Sr2CoNbO6 (Fm-3m) | r2SCAN+U | shear modulus 117 GPa | Young's modulus 290 GPa
Al2EuLaO6 (Imm2) | DFT-r2SCAN | formation energy -3.44 eV/atom
CuNaO2 (C2/m) | DFT-r2SCAN | volume 11.4 Å³/atom; vs experimental value: volume = 11.45 Å³/atom (diffraction)
hexagonal La2O2S, +4.5% shear strain between [11-20] and [1-100] | DFT-PBE | static dielectric constant 17.6
CsRuHgAs (P4/nmm) | DFT-r2SCAN | resistivity at 300 K of a square wire 8 nm wide in r2SCAN 47.2 μΩ cm
SSc2Se2 (Immm) | r2SCAN+rVV10 | Fröhlich coupling α of the electrons 0.90 | binding of the electrons' large polaron 36.9 meV | Fröhlich coupling α of the holes 0.77 | binding of the holes' large polaron 31.9 meV | mean energy of the longitudinal polar phonons 41 meV | static permittivity behind the polarons 20.6
Cl6CsNb (F-43m) | DFT-r2SCAN | theoretical band gap 2.58 eV
Be (P6_3/mmc) | PET-OMAD-S (machine-learned potential) | elastic constant C44 147.9 GPa | Poisson's ratio (Hill average) 0.092 | longitudinal speed of sound in a polycrystal 12.47 km/s | transverse speed of sound in a polycrystal 8.359 km/s | elastic Debye temperature 1370 K; vs experimental value: C44 = 163 GPa (single crystal), Poisson's ratio = 0.08 (I-70-A optical grade), longitudinal speed of sound = 12.89 km/s (isotropic), transverse speed of sound = 8.88 km/s (polycrystal, 295 K), Debye temperature = 1440 K (compiled low-temperature limit)
Rb3LiI4 (Pm-3m) | DFT-r2SCAN | mean electron effective mass 0.40 m_e
Ba2B6O11 (Pm) | DFT-r2SCAN | net magnetic moment 0.00 μB/atom
AsHfSi (P4/nmm) | phonons alone in r2SCAN, at 300 K | mean free path of electrons at 300 K in r2SCAN 9.2 nm
C2GeW (P-4m2) | DFT-PBEsol | density of states within about 0.2 eV of the Fermi level 0.485 states/eV per atom | mean Fermi velocity 5.499 10⁵ m/s | shear modulus (Hill average) 74.82 GPa | Young's modulus (Hill average) 198.0 GPa | elastic constant C11 292.9 GPa | elastic constant C12 98.10 GPa
GdPdTl (P-62m) | DFT-r2SCAN | bulk modulus 89 GPa
CO3Ra (R3m) | DFT-HSE06 | theoretical least direct gap 6.07 eV
HfPb3Se7Si (P6_3) | DFT-r2SCAN | formation energy -0.84 eV/atom
CaMgH (P4/nmm) | DFT-r2SCAN | net magnetic moment 0.00 μB/atom
AgO4Re scheelite, (001) surface plane, 8.7 Å film | HSEsol | theoretical band gap 3.85 eV
SrSn2Sb2 (P-3m1) | DFT-PBEsol | lowest optical phonon at the zone centre (negative if imaginary) 35.07 cm⁻¹
Ba2S6TiZr (P2_1), no spin | r2SCAN+rVV10 | formation energy -2.05 eV/atom
KLaSe2 (R-3m) | DD-r2SCANH with spin-orbit coupling | theoretical band gap 3.54 eV
CrPtRb4Se4 (P2_1) | DFT-PBE | largest atomic moment 3.37 μB | magnetisation 0.00 T | lead of parallel spins over the best other order -11 meV per magnetic atom
Al4CrH5O10 (Pnma) | r2SCAN+rVV10, an upper bound | depth of the polar well 0.0 meV per atom | barrier to reversing the polarisation 0.0 meV per atom
GeHf5N8 (Pm) | vdW-DF2 (remark: doubtful) | mean electron effective mass 0.43 m_e
BeSe4Zn3 (P-43m) | DFT-PBEsol | volume 20.8 Å³/atom